{"compound": "Ge2LaPd2", "space_group": "I4/mmm, No. 139", "method": "r2SCAN+SOC", "density of states within about 0.2 eV of the Fermi energy [states/eV per atom]": 0.507}
{"compound": "F28Sm2Sr3Zr4", "space_group": "P2_1/c, No. 14", "method": "PBE0", "crystallographic density Dx [g/cc]": 3.21, "energy above the convex hull of competing phases [meV atom⁻¹]": 21}
{"compound": "Li4Se4Sn", "space_group": "Pnma, No. 62", "system": "As_{Se} defect", "method": "the study of a defect (r2SCAN+rVV10, against HSE06's band edges)", "energy of formation of the defect with the Fermi energy at the gap centre, in the growth limit that favours it [eV]": 1.85}
{"compound": "SnSSe", "space_group": "Cc", "method": "MS2", "calculated band gap Eg [eV]": 2.0, "measured": "SnSSe (alloy, P-3m1): band gap 1.59 eV (nanostructure, diffuse reflectance)"}
{"compound": "ZrTiP2Cl2", "system": "sheet, +0.5% biaxial strain in its plane", "method": "LDA", "remark": "doubtful", "density of states within about 0.2 eV of the Fermi energy [states/eV per atom]": 0.126}
{"compound": "RbLiCaTe2", "space_group": "I-4m2", "method": "r²SCAN", "volume per atom [Å³/atom]": 37}
{"compound": "K2Tl2Bi", "space_group": "Cmce", "method": "PBE", "crystallographic density Dx [g/cc]": 5.31, "energy above the convex hull of competing phases [meV atom⁻¹]": -1, "crystal binding energy relative to isolated atoms [eV/atom]": 1.90}
{"compound": "MoRu3", "space_group": "P4/mmm, No. 123", "system": "same cell size and shape as W3Mo", "method": "PBE", "density of states within about 0.2 eV of the Fermi energy [states/eV per atom]": 1.870, "spin polarization near the Fermi level [%]": -3.51, "maximum spin magnetic moment on a single atom [Bohr magnetons]": 0.528}
{"compound": "HfO4Sn2", "space_group": "P2_1/c, No. 14", "method": "r²SCAN", "hole effective mass in the heaviest direction [mₑ]": 2.79, "vertical energy spacing from the valence band edge to the next band below [eV]": 1.23, "minimum interband spacing to the next-higher band over near-edge electron states [eV]": 1.13, "minimum energy spacing between the highest and second-highest valence bands near the band edge [eV]": 0.45}
{"compound": "hexagonal B2Hf", "method": "PBE", "elastic stiffness coefficient c33 [GPa]": 454.9, "elastic stiffness coefficient c44 [GPa]": 261.3, "Poisson's ratio (Hill)": 0.134, "aggregate compressional wave velocity VP [km s⁻¹]": 7.220, "shear sound speed (polycrystalline) [km s⁻¹]": 4.694, "Debye temperature derived from elastic moduli [K]": 712.7, "measured": "Poisson's ratio 0.12 (AlB2 type), Debye temperature 499 K (calorimetric, low-temperature heat capacity)"}
{"compound": "BGaP2", "space_group": "R3m, No. 160", "method": "PBE", "harmonic mean of the directional hole effective masses [mₑ]": 0.265}
{"compound": "C2WZr", "space_group": "P-6m2, No. 187", "method": "PBEsol", "lowest q = 0 optical phonon frequency ν_opt (minus sign if imaginary) [cm-1]": 168.7, "basal-plane resistivity due to electron-phonon scattering at 300 K [μΩ·cm]": 30.61, "c-axis resistivity due to electron-phonon scattering at 300 K [μΩ·cm]": 15.86, "EPC constant λ": 0.294, "electronic MFP λe (T = 300 K) [nm]": 13.18}
{"compound": "Ba2N4Nb5O5", "space_group": "P4/mmm, No. 123", "method": "r²SCAN", "enthalpy of formation [eV/atom]": -2.0}
{"compound": "GeBr2", "space_group": "P-3m1", "method": "r2SCAN+D4", "minimum energy spacing between the highest and second-highest valence bands near the band edge [eV]": 1.26, "hole effective mass in the lightest direction [mₑ]": 1.35, "hole effective mass in the heaviest direction [mₑ]": 1.48, "vertical energy spacing from the valence band edge to the next band below [eV]": 1.58, "mean in-plane effective mass of electrons me* [mₑ]": 0.30}
{"compound": "N12Na2Zn", "space_group": "I-42m, No. 121", "method": "r²SCAN", "enthalpy of formation [eV/atom]": 0.1}
{"compound": "Al2LaSi2", "space_group": "P-3m1, No. 164", "method": "r²SCAN", "volume per atom [Å³/atom]": 22}